Simulation summary

* cubic TaRuCu₄ in F-43m: HSE lowest optical phonon frequency at Γ (imaginary shown as negative) 104.0 cm⁻¹
* orthorhombic HfPtSi in Pnma: r²SCAN unit-cell edge length a 6.565 Å, b-axis length 3.887 Å, unit-cell parameter c 7.524 Å; vs measured: a = 6.55, b = 3.881, c = 7.505 Å (quoted from experiment, on the paper's own axes)
* cubic Rb₂NbCl₆ in Fm-3m, cell parameters taken from Rb₂NbBr₆: rSCAN electronic DOS in a window of about ±0.2 eV centered on the Fermi energy 1.423 states/eV per atom
* SrF₂(111) covered by Ir(111): r2SCAN+rVV10 (remark: this method failed a lab check: a work of adhesion's change between two substrates) work of interfacial separation per unit area 0.54 J/m², work of adhesion (capped at twice the metal surface energy) 0.54 J/m², contact angle θ 144 deg
* monoclinic NaMnCl₄ in C2/c: HSE computed minimum direct band gap 2.58 eV
* cubic Cu₄Al in P2₁3, holes: HSE06+SOC Seebeck coefficient S at T = 900 K and doping concentration 1e+18 cm⁻³ 3 uV/K, Seebeck coefficient S at T = 900 K and doping concentration 1e+19 cm⁻³ 3 uV/K, Seebeck coefficient S at T = 900 K and doping concentration 1e+20 cm⁻³ 3 uV/K, Seebeck coefficient S at T = 900 K and doping concentration 1e+21 cm⁻³ 4 uV/K
* orthorhombic V₂ZrN in Cmmm: HSE computed energy gap 0.00 eV
* CdO in I4/m: PET-OMat-S (machine-learned potential) lowest optical phonon frequency at Γ (imaginary shown as negative) 38.24 cm⁻¹
* triclinic nickel titanium oxide in P1: r2SCAN+U ΔE_hull 17 meV/atom, mass density 5.06 g cm⁻³; vs measured: NiTiO3 (R-3): density = 5.08 g/cm³
* triclinic AuCrO₄ in P-1: r2SCAN+U (remark: without scattering by spins) a-axis lattice thermal conductivity κ_lat at 300 K (r2SCAN+U, phonon BTE) 10.06 W/(m K), b-axis κ_L at 300 K from the phonon BTE with r2SCAN+U 11.74 W/(m K), lattice thermal conductivity along the c axis at 300 K (BTE, r2SCAN+U) 10.27 W/(m K), r2SCAN+U Boltzmann-transport lattice thermal conductivity κ_l along the highest-κ direction at 300 K 15.14 W/(m K), average lattice thermal conductivity of the isotopically pure crystal at 300 K (BTE, r2SCAN+U) 11.43 W/(m K)
* monoclinic Ag₅Rh₂F₁₂ in C2/m: r²SCAN first-neighbor distance r(Rh–F) 1.97 Å, first-neighbor distance r(Ag–F) 2.15 Å
* rhombohedral Sc₄Zn₂InGa (11-20) in R-3m, Sc₄Zn₂InGa-terminated, with Sc₄Zn₂InGa beneath: r²SCAN tensile surface stress τ averaged over in-plane directions 1.4 N/m
* tetragonal Ti₅Fe₄Co in P4/mmm: r2SCAN+SOC Co orbital moment for magnetization along the c axis 0.038 μ_B, orbital moment μ_L of Co for spins parallel to the a axis 0.039 μ_B
* rhombohedral Y₃ScO₆ in R-3, Y monovacancy (V(Y)): HSE donor level (1+/0) above E_v 1.21 eV, donor level (1+/0) below E_c 4.98 eV
* trigonal Zr₃NbMg₂C₂ in P-3m1, P3m1 ordered phase, 0% dissimilar pairs: r2SCAN+SOC cell volume per atom 18.4 Å³ per atom
* Ni3V(PO4)4 in Pm: r2SCAN+U cell volume per atom 11.0 Å³ per atom
* Cs2Pd3(P2O7)2 in Cmc21: r2SCAN shifted to the HSE06 gap direct-transition absorption onset at α = 1 × 10⁴ cm⁻¹ 3.64 eV, computed absorption threshold measured from the band-gap energy 0.05 eV, direct-transition absorption onset at α = 10 × 10⁴ cm⁻¹ 4.03 eV, absorption coefficient at 589 nm from direct transitions 0.00 per μm, ideal solar cell efficiency η (thickness L = 0.5 μm, direct absorption) 0.7 %
* monoclinic MgAg₂MnO₄ in P2/m, neutral Ag-on-Mn antisite defect (Ag(Mn)), 32 atoms per supercell: HSE computed largest energy gap near the Fermi level 0.496 eV, computed energy of the lowest unoccupied state relative to the highest occupied state 0.419 eV, total spin moment per cell 10 μ_B, maximum spin magnetic moment on a single atom 3.014 μ_B
* rhombohedral antimony(III) selenide in R-3m, holes: HSE06+SOC Seebeck coefficient S at T = 900 K and doping concentration 1e+19 cm⁻³ 245 uV/K, Seebeck coefficient S at T = 900 K and doping concentration 1e+20 cm⁻³ 236 uV/K, Seebeck coefficient S at T = 900 K and doping concentration 1e+21 cm⁻³ 98 uV/K
* hexagonal Zr₃PtAl₃Si₂ in P-62m: r²SCAN average Zr Bader charge 1.40 e, average Pt Bader charge -3.84 e, average Al Bader charge 1.56 e, average Si Bader charge -2.51 e
* hexagonal SrCuAg in P-6m2: r²SCAN colour parameter L* 82, redness (a*) -4, CIE b* 7, chroma in the CIE L*a*b* colour space 8
* monoclinic CoGeS in P2₁/c: r²SCAN computed minimum direct band gap 0.59 eV
* NbP(101) (I4₁md)/Cs(110) (Im-3m) interface: r2SCAN+rVV10 interface separation energy 1.33 J/m², shortest film–substrate distance 3.24 Å, contact potential 3.31 eV
* monoclinic SrZnV₂O₇ in P2₁/c: r²SCAN band center of the strongest IR absorption 717 cm⁻¹, absolute infrared intensity of the most intense band 2193 km/mol, combined IR intensity of all vibrational modes 8822 km/mol, frequency of the highest polar LO mode 989 cm⁻¹
* monoclinic BiVO₃ in P2₁/c: r2SCAN+U paramagnetic Curie temperature θ_p 33 K
* CuZn2F6 in Pnnm: r2SCAN+U ΔE_hull 37 meV/atom, mass density 4.72 g cm⁻³
* tetragonal yttrium orthophosphate in P-4m2: r²SCAN enthalpy of formation -3.11 eV/atom
* triclinic Co₉FeO₂₀ in P-1: r2SCAN+U+rVV10 stiffness coefficient c24 0.0 GPa, stiffness coefficient c25 5.9 GPa, stiffness coefficient c26 3.3 GPa, stiffness coefficient c34 0.1 GPa, stiffness coefficient c35 0.1 GPa, stiffness coefficient c36 -0.2 GPa
* tetragonal Ba₂ScNaO₄ in P4/mmm: r²SCAN lowest optical phonon frequency at Γ (imaginary shown as negative) 71.20 cm⁻¹
* tetragonal VNi₂Ir in I-4m2: r²SCAN K_0 272 GPa
* monoclinic Cu₂SiO₃(SeO₃) in P2₁/c: HSE06+D3 net spin moment 0.00 μB/atom
* BaAu₂P₄(111) (Fddd)/Sb₂S₃(100) (Pnma) interface: r2SCAN+rVV10 shortest film–substrate distance 2.35 Å